Mg₃ZrCu₈ in P3m1, No. 156, pH: 7; a Pourbaix diagram (r2SCAN, with tabulated energies of ions and oxides); Pourbaix decomposition energy at pH 7 and 1.23 V: 3.33 eV atom⁻¹; fraction of atoms, not counting oxygen and hydrogen, that pass into solution or the gas phase at pH 7 and a potential of 1.23 V: 25 %; volume of oxygen-bearing solid decomposition products relative to the original volume at 1.23 V and pH 7: 1.2